KNa2ThF8 in I-4m2 by r²SCAN -> number of 3p electrons per potassium atom in filled states 6.0, occupied K 3p band centre relative to EF -8.64 eV, number of 6d electrons per thorium atom in filled states 1.1, occupied Th 6d band centre relative to EF -2.14 eV, number of 5f electrons per thorium atom in filled states 0.6, occupied Th 5f band centre relative to EF -1.19 eV
C14H16CdCl4N2 in P21/c by r2SCAN+rVV10 -> zz component of the N electric-field-gradient tensor in its principal axis system 2.50 ×10²¹ V/m², EFG asymmetry parameter η at the N site 0.05, magnitude of the N quadrupole coupling constant 1.24 MHz, highest nuclear quadrupole resonance frequency of nitrogen 0.942 MHz, zz component of the Cd electric-field-gradient tensor in its principal axis system -4.79 ×10²¹ V/m², EFG asymmetry parameter η at the Cd site 0.23
YScMo2C3 in Cm by r²SCAN -> C11 337 GPa, C12 108 GPa, C13 108 GPa, C22 307 GPa, C23 92.4 GPa, C33 280 GPa
CaPd2SiAs in No. 107 by r²SCAN -> zz component of the As electric-field-gradient tensor in its principal axis system 7.82 ×10²¹ V/m², EFG asymmetry parameter η at the As site 0.00, magnitude of the As quadrupole coupling constant 58.8 MHz, highest nuclear quadrupole resonance frequency of arsenic 29.4 MHz
ZrWAlC in No. 164 by MACE-MPA-0 (machine-learned potential) -> elastic stiffness c44 91.98 GPa, isotropic Poisson ratio (VRH) 0.267, polycrystalline longitudinal sound velocity 5.235 km/s, polycrystalline shear wave velocity 2.950 km/s, θD^el 395.6 K
V2Se3 in No. 1 by r²SCAN -> E above hull 78 meV/atom, atomisation energy per atom 4.31 eV/atom, crystallographic density Dx 5.35 g/cm3
LiGaCr4Se8 in No. 216 by r²SCAN -> zz component of the Li electric-field-gradient tensor in its principal axis system 0.00 ×10²¹ V/m², zz component of the Ga electric-field-gradient tensor in its principal axis system 0.00 ×10²¹ V/m², zz component of the Cr electric-field-gradient tensor in its principal axis system -0.93 ×10²¹ V/m², EFG asymmetry parameter η at the Cr site 0.00, magnitude of the Cr quadrupole coupling constant 3.37 MHz, highest nuclear quadrupole resonance frequency of chromium 1.69 MHz
L12 PdAu3 by MS2 -> formation energy per atom -0.07 eV/atom [measured: PdAu3 (alloy, Fm-3m): formation enthalpy = -32 kJ/mol (298 K, direct reaction calorimetry)]
Ru2Rh in No. 12 by r²SCAN (remark: metallic, and in good metals electrons carry most of the heat) -> Pugh's ductility index (B/G) 1.93, longitudinal acoustic velocity 6.59 km/s, speed of sound (transverse waves) 3.65 km/s, mean sound velocity vm 4.07 km/s, θ_Debye 508 K, lower limit of lattice thermal conductivity 1.4 W/m·K
Ti3In in No. 59 by vdW-DF -> N(E) within ~0.2 eV of EF 0.943 states/eV per atom
K2La6OsI12 in No. 14 by r2SCAN+rVV10 -> minimum lanthanum–osmium bond distance d_min 2.78 Å, minimum lanthanum–iodine bond distance d_min 3.19 Å, minimum potassium–iodine bond distance d_min 3.49 Å
NiAs-type TiAs in P63/mmc by r2SCAN with the coupling to phonons -> linear specific heat coefficient γel (r2SCAN, incl. any SOC correction) 5.12 mJ/(mol K²)
Y2Ta2GeSi in P4mm by r²SCAN -> number of 4d electrons per yttrium atom in filled states 2.1, occupied Y 4d band centre relative to EF -1.93 eV, number of 5d electrons per tantalum atom in filled states 4.0, occupied Ta 5d band centre relative to EF -2.01 eV, number of 4s electrons per germanium atom in filled states 1.3, occupied Ge 4s band centre relative to EF -8.95 eV
CaMoO3 in No. 62 by r2SCAN+U -> modulus of elasticity in shear 83 GPa, E-modulus 216 GPa
BaSrZrS4 in No. 107 by r2SCAN+rVV10 -> band gap pressure coefficient -27.6 meV/GPa, computed derivative of the band gap with respect to ln V 1.76 eV, computed derivative of the smallest direct gap with respect to ln V 2.13 eV, bulk modulus under hydrostatic loading 63.8 GPa
CdGa4Sb4Se in No. 44 by r2SCAN+rVV10 -> crystallographic density Dx 5.60 g/cm3, E_hull (compound itself excluded from the hull) 27 meV/atom, atomisation energy per atom 3.02 eV/atom